Within DD-r²SCANH, ZnO (ε_biax = -1.5% in the (10-10) plane) is found to have a calculated energy gap of 3.36 eV. Measurements on unstrained ZnO (P63mc) find a band gap of 3.2 eV (300 K).
K₃VS₄ (Pnma, #62) was studied in HSE06, where its calculated energy gap equals 2.60 eV.
Within GW (G₀W₀@r²SCAN), MgTiCl₆ (R-3, #148) is found to have a calculated energy gap of 4.13 eV.
MoPt2-type VPt₂ (Immm, #71) (ε_biax = -0.75% in the (010) plane) was studied in LDA, where its calculated energy gap equals 0.00 eV.
YNb₂Mn₉ (C2/m, #12) was studied in r2SCAN, where its calculated energy gap equals 0.00 eV.
SrRhSbO6 (P312) was studied in r2SCAN, where its calculated energy gap equals 0.18 eV.
Within HSE06, YbRh2Si2 (I4/mmm) is found to have a calculated energy gap of 0.00 eV. Measurements on YbRh2Si2 (I4/mmm) find a band gap of 0 eV (a metal, no gap).
Within SCAN+rVV10, Al₂Se₅ (C2/m, #12) (-2% uniaxial deformation along [010]) is found to have a calculated energy gap of 1.69 eV.
Within HSE06, C₄H₈BNaO₄ (C2/c, #15) is found to have a calculated energy gap of 6.17 eV.
TlAlF₄ (I4/mcm, #140) was studied in HSE06, where its calculated energy gap equals 5.42 eV.
Hf₄VCrN₄ (Cm, #8) was studied in v2-sregTM, where its calculated energy gap equals 0.00 eV.
Within r2SCAN, the (110) surface of half-Heusler ScNiBi (F-43m) (8.7 Å film) (remark: doubtful: the gap is so narrow that the bands may be crossed or inverted) is found to have a calculated energy gap of 0.14 eV.
Within HSE06, magnetite (Fe₃O₄) (Fd-3m, #227) is found to have a calculated energy gap of 0.84 eV.
Within HSE06, SrCuFeB2 (I-4m2) is found to have a calculated energy gap of 0.00 eV.
Within HSE06, Ca2Ag3Au3Ga4 (Imm2) is found to have a calculated energy gap of 0.00 eV.
Within r²SCAN+rVV10, CsSe₄S₅ (P-1, #2) is found to have a calculated energy gap of 0.81 eV.
TiBi₂ScO₆ (R3, #146) (fixed TiBi₂FeO₆ cell) was studied in PBEsol, where its calculated energy gap equals 0.00 eV.
Tl₂Hg₃S₄ (C2/c, #15) (at the r2SCAN+rVV10 geometry) was studied in G₀W₀@r²SCAN, where its calculated energy gap equals 2.51 eV. Measurements on Tl2Hg3S4 (C2/c) find an optical gap of 2.05 eV (at an unstated temperature).
LiNbO3-type LiTaO₃ (single point on the r2SCAN geometry) was studied in QSGW, where its calculated energy gap equals 7.09 eV. When LiTaO3 (R3c) is measured, the band gap is 4.7 eV.
Ag₄SnSe₄ (Cmcm, #63) was studied in HSE06, where its calculated energy gap equals 0.10 eV.
IrZn₁₆Ge₈Si₈As₃₁ (P1, #1) was studied in r²SCANh, where its calculated energy gap equals 1.39 eV.
UO2H2 (R-3m) was studied in DD-RSH-CAM, where its calculated energy gap equals 5.43 eV.
ordered MgSe₀.₂S₀.₈ (I4/mmm, #139) was studied in GW (G₀W₀@r²SCAN), where its calculated energy gap equals 4.46 eV.
Within r2SCAN, ordered RhSb₀.₂₅As₀.₇₅ (Pm, #6) is found to have a calculated energy gap of 0.00 eV.
Within PBEsol, brannerite-type ZnV2O6 (C2/m) (+2% uniaxial strain along [001]) is found to have a calculated energy gap of 2.30 eV. As measured, unstrained ZnV2O6 (C2/m) has a band gap of 2.09 eV (powder, diffuse reflectance).
Y3GaTe2 (Immm) was studied in HSE06, where its calculated energy gap equals 0.00 eV.
Within HSE06, Ta₃Ni₄ (I4/mmm, #139) is found to have a calculated energy gap of 0.00 eV.
Rb₃YbF₆ (P2₁/c, #14) was studied in HSE06, where its calculated energy gap equals 6.79 eV.
ScAsSe(0 0 1) (Pnma, #62) (13.6 Å thick layer) was studied in LDA, where its calculated energy gap equals 0.24 eV.
Within HSE06, Rb2TbHoO4 (P2/m) (remark: 4f levels left out) is found to have a calculated energy gap of 5.04 eV.
Within HSE06, AgZnTe2 (I-42d) (-1.5% uniaxial strain along [110]) is found to have a calculated energy gap of 0.00 eV.
stannite Ag₂CoSnS₄ was studied in LDA (remark: not the ground state), where its calculated energy gap equals 0.00 eV.